Values from experiment

composition, source, unit cell volume
"Pb2CBr2O3 (P4/mbm, 32 atoms per cell, diffraction)", measured, "629.4 Å³, or 19.67 Å³ per atom"
"C6H4O3NBr (P21/c, 60 atoms per cell, 293 K, diffraction)", measured, "754.7 Å³, or 12.58 Å³ per atom"
"K2Mg2(SO4)3 (langbeinite, P213, Z = 4)", measured, "994 Å³, or 13.08 Å³ per atom"
"MgU2Cr2O23 (Cmcm, 112 atoms per cell, 296 K, diffraction)", measured, "2262 Å³, or 20.19 Å³ per atom"
"MgH2 (tetragonal, P42/mnm, 6 atoms per cell)", measured, "61.62 Å³, or 10.27 Å³ per atom"
"Dy2Pd2Pb (P4/mbm, 10 atoms per cell, diffraction)", measured, "219.6 Å³, or 21.96 Å³ per atom"
"Co2MnGe (Fm-3m, 16 atoms per cell)", measured, "189.9 Å³, or 11.87 Å³ per atom"
"In2Ag (I4/mcm, Z = 4, diffraction)", measured, "266.1 Å³, or 22.17 Å³ per atom"
"V2H (β1, tetragonal, I41/amd, 24 atoms per cell)", measured, "238.4 Å³, or 9.93 Å³ per atom"
"TmNiBN (tetragonal, P4/nmm, Z = 2)", measured, "88.87 Å³, or 11.11 Å³ per atom"
"Cr2Al (C11, I4/mmm, 6 atoms per cell)", measured, "77.67 Å³, or 12.95 Å³ per atom"
"CeB4 (UB4 type, P4/mbm, 20 atoms per cell)", measured, "212.6 Å³, or 10.63 Å³ per atom"
"SiC (2H, P63mc, Z = 2)", measured, "41.45 Å³, or 10.36 Å³ per atom"
"Yb(MgSb)2 (P-3m1, Z = 1, X-ray diffraction)", measured, "141.2 Å³, or 28.24 Å³ per atom"
"CuCrSe2 (R3m, hexagonal axes, 12 atoms per cell, powder X-ray diffraction)", measured, "226.9 Å³, or 18.90 Å³ per atom"
"Sc5Si6Pd4 (Immm, 30 atoms per cell, 293 K, diffraction)", measured, "495 Å³, or 16.50 Å³ per atom"
"C7H8Cl2O4 (C2, Z = 4, 100 K, diffraction)", measured, "959.2 Å³, or 11.42 Å³ per atom"
"PdSe (tetragonal, P42/m, Z = 8)", measured, "311.6 Å³, or 19.47 Å³ per atom"
"FeNb3S6 (edgarite, P6322, Z = 2)", measured, "351.6 Å³, or 17.58 Å³ per atom"
"TlSe (I4/mcm, 16 atoms per cell, diffraction)", measured, "450.2 Å³, or 28.14 Å³ per atom"
"Th (Im-3m, 2 atoms per cell, diffraction)", measured, "69.43 Å³, or 34.71 Å³ per atom"
"LiCl (rock-salt, Fm-3m, Z = 4, 323 K, salt in PDMS foam, dry N2, partly dehydrated, in situ XRD)", measured, "135.8 Å³, or 16.97 Å³ per atom"
"Ca3Zn3Te2O12 (I4132, 160 atoms per cell, diffraction)", measured, "2010 Å³, or 12.56 Å³ per atom"
"YCd2 (P-3m1, Z = 1, diffraction)", measured, "72.26 Å³, or 24.09 Å³ per atom"